compound & symmetry & case & observed & functional & remark & result \\
\hline
BaZnSi₃O₈ & P1̄ & p-type conduction & - & HSE06 with spin–orbit coupling & The holes are so heavy that they may hop rather than move in bands, which the calculation assumes & S (300 K, doping 1e+18 cm⁻³) 750 μV K⁻¹; S (300 K, doping 1e+19 cm⁻³) 552 μV K⁻¹; S (300 K, doping 1e+20 cm⁻³) 354 μV K⁻¹; S (300 K, doping 1e+21 cm⁻³) 159 μV K⁻¹ \\
Y3Ru2Zn4 & C2/m & - & - & GGA-PBEsol & - & E_form -0.30 eV per atom \\
RuPd₄Pt₅ & P4/mmm & - & - & r2SCAN with spin–orbit coupling & - & magnetocrystalline anisotropy K 0.65 MJ/m³; magnetic anisotropy ΔE 0.12 meV per magnetic atom \\
KLaSi(CN₂)₄ & P2₁2₁2 & - & - & r2SCAN shifted to the HSE06 gap & - & na(589 nm) 1.72; index of refraction for b-polarized light (589 nm) 2.04; nc(589 nm) 1.62 \\
trigonal Se & P3₁21 & - & bulk modulus = 8.3 GPa (298 K) & r2SCAN+rVV10 & - & B0 20 GPa \\
ZrSHCl & R3m & uniaxially strained by -1.2% along [11̄00] & - & DD-r2SCANH & - & calculated energy band gap 3.30 eV \\
gamma-Si3N4 & Fd-3m & on the r2SCAN structure & band gap = 4.85 eV (powder, soft X-ray emission and absorption) & QSGW with the vertex & - & calculated direct band gap 5.98 eV \\
ErNi₄Au & F4̄3m & - & - & r²SCAN & - & Er 5d electron count per atom (filled states) 2.5; band center ε_5d − EF of occupied Er states -2.81 eV; Ni 3d electron count per atom (filled states) 8.9; band center ε_3d − EF of occupied Ni states -1.62 eV; Au 5d electron count per atom (filled states) 9.6; band center ε_5d − EF of occupied Au states -4.73 eV \\
Co2ZnGe & Fm-3m & - & - & r²SCAN & - & free-carrier plasma energy without interband screening 4.63 eV; position of the lowest plasmon resonance 20.38 eV; solar energy absorption of an opaque layer 48 %; visible light transmission (VLT) through a 10 nm film 27 %; interband ε2 averaged over 800–2500 nm 21 \\
KRbTl₂O₂ & Cm & - & - & TPSSh & - & calculated energy band gap 1.85 eV \\
Al(110) contact to PdSe₂ monolayer & - & - & - & r2SCAN+rVV10 with HSE06 band edges & the sheet didn't stay whole; this method failed a lab check: a barrier's change between two contacts, against spectra & n-type Schottky barrier 0.799 eV; p-type Schottky barrier 1.45 eV \\
SrCu₃O₄ & Cmmm & - & - & r2SCAN+U & - & E_form -1.38 eV per atom \\
BiAu₃O₆ & C2/m & temp. 300 K & - & r²SCAN & - & grain-interior phonon thermal conductivity parallel to a at 100 nm grain size 2.5 W/mK; phonon thermal conductivity in the b direction inside one 100 nm grain 4.0 W/mK; single-grain lattice thermal conductivity κl (c axis, 100 nm grain) 1.8 W/mK \\
BaPt₂As₂(116) & I4/mmm & - & - & r²SCAN & - & surface energy 0.72 J/m2 \\
LaIr₃Sn₂ & P6/mmm & - & - & r²SCAN & - & reflectance at 450 nm 43 %; reflectance at 550 nm 56 %; reflectance at 633 nm 61 %; reflectance at 650 nm 62 % \\
Ag(110)/KLaTe₂(0001), lattice match 3 & - & - & - & r2SCAN+rVV10 & this method failed a lab check: work of separation & interfacial work of separation 0.281 J/m2 \\
SrGaAsO & P6₃mc & p-type conduction & - & HSE06 with spin–orbit coupling & - & S (600 K, doping 1e+18 cm⁻³) 521 μV K⁻¹; S (600 K, doping 1e+19 cm⁻³) 328 μV K⁻¹; S (600 K, doping 1e+20 cm⁻³) 170 μV K⁻¹; S (600 K, doping 1e+21 cm⁻³) 74 μV K⁻¹ \\
SrAgPdF₆ & P3̄1c & - & - & r²SCAN & - & μ_0M_s 0.086 T \\
Zr₂MgIn & I4/mmm & - & - & GGA-PBEsol & - & V/N 21.1 Å3/atom \\
anhydrite (CaSO₄) & Cmcm & temp. 600 K & - & r²SCAN & - & median speed of heat-carrying phonons 3.3 km/s \\
Ba₃V₂S₇ & P6₃ & - & - & r2SCAN+rVV10 & - & mean on-site interatomic force constant (IFC) for Ba 72 N/m; mean on-site interatomic force constant (IFC) for V 273 N/m; mean on-site interatomic force constant (IFC) for S 112 N/m \\
SrAuScS₃ & Pnma & - & - & r²SCAN & - & DOS effective mass md* of the conduction band 0.75 m₀; NC (300 K) 1.6e+19 cm⁻³; energy separation to the next conduction band 0.27 eV; mh 1.0 m₀; hole DOS mass mdh 1.6 m₀; 300 K effective density of valence-band states NV 5e+19 cm⁻³ \\
Fe2IrBe & P4/nmm & - & - & r²SCAN & - & maximum local moment m_max 2.81 Bohr magnetons; μ_0M_s 1.42 T; abs((N_↑ − N_↓)/(N_↑ + N_↓)) at EF 34 %; energetic preference for ferromagnetism over the lowest-lying alternative ordering 20 meV per magnetic atom \\
KNiIrCl₆ & P312 & - & - & r2SCAN+U+rVV10 & - & electron eff. mass (ab plane) 24 m₀; electron effective mass along [001] 11 m₀ \\
Pt₂Ga & P6₃/mmc & - & - & r²SCAN & - & reflectance at 450 nm 50 %; reflectance at 550 nm 57 %; reflectance at 633 nm 60 %; reflectance at 650 nm 61 % \\
Mn₂Ge₂STe₃ & R3m & - & - & optB88-vdW & not the ground state & spin polarization near EF -36.17 %; largest local spin magnetic moment μ_spin 4.310 Bohr magnetons \\
moganite (SiO₂) & - & O-site N (NO), 8f site at (0.21, 0.43, 0.69) & - & r2SCAN with HSE06 band edges & - & 0–0 transition energy for electron capture starting from charge state 0 4.05 eV; relaxation energy for electron capture in charge state 0 1.25 eV; average phonon energy ⟨ħω⟩ for electron trapping at a defect of charge 0 102 meV; S (Huang–Rhys, lower bound) for e⁻ capture at q = 0 12.3; classical NMP barrier (e⁻ capture, initial charge state 0) 1.56 eV; vertical emission energy for radiative electron capture by the 0 state 2.80 eV \\
SrMnWO₆ & P6₃22 & - & - & r2SCAN+U & - & E_form -2.46 eV per atom \\
alpha-SnSe & Pnma & free carriers (electrons) & - & HSE06 with spin–orbit coupling & - & (PF/τ)_max (300 K) 18 ×10¹⁰ W/(m K² s); (PF/τ)_max (600 K) 53 ×10¹⁰ W/(m K² s); (PF/τ)_max (900 K) 90 ×10¹⁰ W/(m K² s) \\
PaNH2 & Pmmn & - & - & r²SCAN & - & Pa 6d electron count per atom (filled states) 2.1; mean energy of the filled protactinium 6d states measured from the valence band edge -4.41 eV; Pa 5f electron count per atom (filled states) 1.5; mean energy of the filled protactinium 5f states measured from the valence band edge -2.76 eV; N 2p electron count per atom (filled states) 3.7; mean energy of the filled nitrogen 2p states measured from the valence band edge -3.54 eV \\
Tl3Mn2SnCl9 & P-3m1 & - & - & r2SCAN+U+rVV10 & - & magnitude of the Mn spin magnetic moment with spin-orbit coupling 4.41 Bohr magnetons \\
NaLi₂TaO₄ & I4̄2m & - & - & HSE & - & calculated energy band gap 6.52 eV \\